First-principles data

r²SCAN+rVV10 run on CuCd2I5 (Cmcm) (remark: or more) finished: hole mass in the heaviest direction = 50 mₑ
DFT-PBE run on In6Te2Se7 (P31m) (remark: or more) finished: hole mass in the heaviest direction = 50 mₑ
DFT-r2SCAN run on NaSrP (P-62m) finished: hole mass in the heaviest direction = 1.69 mₑ, holes' distance to the next band at their edge = 0.23 eV, electrons' least distance to the next band, among the states near their edge = 0.14 eV, holes' least distance to the next band, among the states near their edge = 0.15 eV, distance from the electrons' edge to the other spin's = 0.00 eV, distance from the holes' edge to the other spin's = 0.00 eV
r²SCAN+rVV10 run on K2CrAs (Cmcm) finished: hole mass in the heaviest direction = 4.77 mₑ, holes' distance to the next band at their edge = 0.00 eV, electrons' least distance to the next band, among the states near their edge = 0.00 eV, holes' least distance to the next band, among the states near their edge = 0.00 eV
DFT-r2SCAN run on Tl2ZnGeO4 (I-4) finished: hole mass in the heaviest direction = 2.03 mₑ, holes' distance to the next band at their edge = 0.26 eV, electrons' least distance to the next band, among the states near their edge = 0.95 eV, holes' least distance to the next band, among the states near their edge = 0.22 eV
r²SCAN+rVV10 run on half-Heusler HfPtSn finished: hole mass in the heaviest direction = 0.639 mₑ, holes' distance to the next band at their edge = 0.00 eV, limited density-of-states mass of the electrons = 1.75 mₑ
DFT-r2SCAN run on NaCdP (Pnma) finished: hole mass in the heaviest direction = 1.11 mₑ, holes' distance to the next band at their edge = 0.04 eV, electrons' least distance to the next band, among the states near their edge = 0.42 eV, holes' least distance to the next band, among the states near their edge = 0.00 eV, distance from the electrons' edge to the other spin's = 0.00 eV, distance from the holes' edge to the other spin's = 0.00 eV
r²SCAN+rVV10 run on cesium lead bromide (Cmcm) finished: hole mass in the heaviest direction = 1.13 mₑ, holes' distance to the next band at their edge = 0.51 eV, electrons' least distance to the next band, among the states near their edge = 0.03 eV, holes' least distance to the next band, among the states near their edge = 0.39 eV; vs measured: CsPbBr3 (Pnma): hole mass = 0.24 m_e (single crystal, angle-resolved photoelectron spectroscopy)
r²SCAN+rVV10 run on PbBI5 (I-4) finished: hole mass in the heaviest direction = 4.40 mₑ, holes' distance to the next band at their edge = 0.45 eV, electrons' least distance to the next band, among the states near their edge = 0.08 eV, holes' least distance to the next band, among the states near their edge = 0.37 eV, limited density-of-states mass of the electrons = 2.28 mₑ
DFT-r2SCAN run on thortveitite-type In2Ge2O7 (C2/m) finished: hole mass in the heaviest direction = 7.30 mₑ, holes' distance to the next band at their edge = 0.38 eV, electrons' least distance to the next band, among the states near their edge = 4.44 eV, holes' least distance to the next band, among the states near their edge = 0.02 eV, distance from the electrons' edge to the other spin's = 0.00 eV, distance from the holes' edge to the other spin's = 0.00 eV
DFT-r2SCAN run on Tl2Ba2O5 (Pnma) finished: hole mass in the heaviest direction = 0.72 mₑ, holes' distance to the next band at their edge = 0.57 eV, electrons' least distance to the next band, among the states near their edge = 0.13 eV, holes' least distance to the next band, among the states near their edge = 0.33 eV, distance from the electrons' edge to the other spin's = 0.00 eV, distance from the holes' edge to the other spin's = 0.00 eV
DFT-r2SCAN run on lithium cadmium borate (P-6) finished: hole mass in the heaviest direction = 2.58 mₑ, holes' distance to the next band at their edge = 0.60 eV, electrons' least distance to the next band, among the states near their edge = 2.14 eV, holes' least distance to the next band, among the states near their edge = 0.41 eV, distance from the electrons' edge to the other spin's = 0.00 eV, distance from the holes' edge to the other spin's = 0.00 eV
DFT-r2SCAN run on MgZnO2 (R-3m) finished: hole mass in the heaviest direction = 2.56 mₑ, holes' distance to the next band at their edge = 0.00 eV, electrons' least distance to the next band, among the states near their edge = 3.92 eV, holes' least distance to the next band, among the states near their edge = 0.00 eV
r²SCAN+rVV10 run on KMn4As3 (P4/mmm) (remark: or more) finished: hole mass in the heaviest direction = 50 mₑ
r²SCAN+rVV10 run on Cu2PtBr6 (P-31m) finished: hole mass in the heaviest direction = 1.49 mₑ, holes' distance to the next band at their edge = 0.32 eV, electrons' least distance to the next band, among the states near their edge = 0.00 eV, holes' least distance to the next band, among the states near their edge = 0.19 eV, greatest mass of either carrier in any direction = 1.49 mₑ, greater of the two carriers' density-of-states masses = 2.00 mₑ
DFT-r2SCAN run on Bi2FeCrO6 (R3) finished: hole mass in the heaviest direction = 5.40 mₑ, holes' distance to the next band at their edge = 0.36 eV, electrons' least distance to the next band, among the states near their edge = 0.00 eV, holes' least distance to the next band, among the states near their edge = 0.04 eV
DFT-r2SCAN run on BaPbO2 (C2/c) finished: hole mass in the heaviest direction = 3.63 mₑ, holes' distance to the next band at their edge = 0.58 eV, electrons' least distance to the next band, among the states near their edge = 1.15 eV, holes' least distance to the next band, among the states near their edge = 0.35 eV, distance from the electrons' edge to the other spin's = 0.00 eV, distance from the holes' edge to the other spin's = 0.00 eV
DFT-r2SCAN run on AgP8I (P-1) finished: hole mass in the heaviest direction = 29.25 mₑ, holes' distance to the next band at their edge = 0.20 eV, electrons' least distance to the next band, among the states near their edge = 0.23 eV, holes' least distance to the next band, among the states near their edge = 0.00 eV, distance from the electrons' edge to the other spin's = 0.00 eV, distance from the holes' edge to the other spin's = 0.00 eV
r²SCAN+rVV10 run on PbSb2S4 (R-3m) finished: hole mass in the heaviest direction = 0.76 mₑ, holes' distance to the next band at their edge = 1.02 eV, electrons' least distance to the next band, among the states near their edge = 0.72 eV, holes' least distance to the next band, among the states near their edge = 0.43 eV, mean hole mass within the layers = 0.75 mₑ
r²SCAN+rVV10 run on CsCd4As2I3 (P4_2/mmc) finished: hole mass in the heaviest direction = 44.97 mₑ, holes' distance to the next band at their edge = 0.00 eV, electrons' least distance to the next band, among the states near their edge = 0.12 eV, holes' least distance to the next band, among the states near their edge = 0.00 eV, distance from the electrons' edge to the other spin's = 0.00 eV, distance from the holes' edge to the other spin's = 0.00 eV
DFT-r2SCAN run on hexagonal LiZnSb (P63mc) finished: hole mass in the heaviest direction = 0.73 mₑ, density-of-states mass of the holes = 0.49 mₑ, holes' distance to the next band at their edge = 0.12 eV, holes' least distance to the next band, among the states near their edge = 0.03 eV, complexity factor of the holes = 2.9
a calculation of effective masses (r²SCAN on HSE06's structure, without spin-orbit coupling) run on Ac2PtO2 (I4/mmm) (remark: or more) finished: hole mass in the heaviest direction = 50 mₑ
r²SCAN+rVV10 run on ordered AgI0.75Cl0.25 (Pm-3m) finished: hole mass in the heaviest direction = 0.45 mₑ, holes' distance to the next band at their edge = 0.00 eV, electrons' least distance to the next band, among the states near their edge = 0.69 eV, holes' least distance to the next band, among the states near their edge = 0.00 eV, greatest mass of either carrier in any direction = 0.45 mₑ, greater of the two carriers' density-of-states masses = 1.39 mₑ
DFT-r2SCAN run on MgSbS2Br (C2/m) finished: hole mass in the heaviest direction = 3.48 mₑ, holes' distance to the next band at their edge = 0.17 eV, electrons' least distance to the next band, among the states near their edge = 0.46 eV, holes' least distance to the next band, among the states near their edge = 0.05 eV, greatest mass of either carrier in any direction in r2SCAN = 5.36 mₑ